Calculated properties

With r²SCAN, we obtain for orthorhombic barium titanate a Frohlich mass (hole) of 2.0 m_e and a Frohlich mass (electron) of 0.94 m_e.
With r²SCAN, we obtain for La4Ni3RuSi4 [P-4m2] a states at the Fermi level of 0.60 per eV per atom.
Calculations on Li$_2$MnO$_2$F [No. 2] with r2SCAN+U yield an electrons per atom (filled shells, Mn 3d) of 5.0, a band centre from the valence band top (filled shells, Mn 3d) of -3.72 eV, an electrons per atom (filled shells, O 2p) of 5.2, a band centre from the valence band top (filled shells, O 2p) of -3.53 eV, an electrons per atom (filled shells, F 2p) of 5.8 and a band centre from the valence band top (filled shells, F 2p) of -4.56 eV.
Calculations on Ti$_5$Fe$_4$Ir [No. 123] with r²SCAN yield a mean Bader basin volume (Ti) of 9.8 Å³, a mean Bader basin volume (Fe) of 16.7 Å³ and a mean Bader basin volume (Ir) of 21.1 Å³.
With r2SCAN with HSE06 band edges, we obtain for a Ge-on-Te antisite (Ge$_{Te}$) in Ge(TeO$_3$)$_2$ [No. 14] (remark: further charges may be stable) a transition level above valence band (0/-1) of 3.02 eV, a transition level below conduction band (0/-1) of 2.36 eV, a transition level above valence band (-1/-2) of 3.99 eV and a transition level below conduction band (-1/-2) of 1.39 eV.
With r²SCAN, we obtain for lanthanum phosphate [No. 141] a bulk over shear modulus of 3.44, a longitudinal sound speed of 6.05 km/s, a transverse sound speed of 2.77 km/s, a mean sound speed of 3.12 km/s, a Debye temperature of 387 K and a minimum lattice thermal conductivity of 1.1 W/(m K).
Calculations on HfCoNiSn [No. 216] with r²SCAN yield a unscreened plasma energy of free electrons of 1.91 eV, a lowest plasmon of 17.70 eV, a sunlight absorbed by an opaque piece of 49 %, a daylight through a 10 nm film of 29 % and a mean interband ε2 from 800 to 2500 nm of 37.
With r²SCAN, we obtain for the (001) surface of Ac$_2$Rh$_3$PdGe$_4$ [No. 115] a surface energy of 1.08 J/m².
Calculations on BaSrYNbO$_6$ [No. 216] with r²SCAN yield a field gradient Vzz (Ba) of 0.00 ×10²¹ V/m², a field gradient Vzz (Sr) of 0.00 ×10²¹ V/m², a field gradient Vzz (Y) of 0.00 ×10²¹ V/m², a field gradient Vzz (Nb) of 0.00 ×10²¹ V/m², a field gradient Vzz (O) of -1.72 ×10²¹ V/m² and a field gradient's asymmetry (O) of 0.64.
Calculations on the (100) surface of nickel monophosphide [No. 36] (P termination above Ni) with r²SCAN yield an outer atoms move out from slab middle (P) of 0.07 Å.
Calculations on Zr$_7$P$_4$ [No. 12] with r²SCAN yield a calculated band gap of 0.00 eV.
Calculations on ZrTaW$_2$Ge$_2$ [No. 99] (on the lattice of ZrTaV2Ge2) with WC yield a density of states within about 0.2 eV of the Fermi level of 0.510 states/eV per atom.
Calculations on Cs$_3$AmF$_8$ [No. 139] with HSE yield a calculated band gap of 2.41 eV.
With HSE, we obtain for M'-type dysprosium tantalate a volume of 12.2 Å³ per atom. As measured, DyTaO4 (P2/c) has a volume of 12.36 Å³/atom (diffraction).
Calculations on La2TiPt3Ge4 [P-4m2] with r²SCAN yield a nearest neighbours (Pt–Ge) of 2.51 Å, a nearest neighbours (Ti–Ge) of 2.61 Å and a nearest neighbours (La–Pt) of 3.29 Å.
With r²SCAN, we obtain for BaPt$_4$In$_6$ [No. 187] a colour CIELAB (L*) of 84, a colour CIELAB (a*) of -3, a colour CIELAB (b*) of 15 and a colour CIELAB (C*) of 16.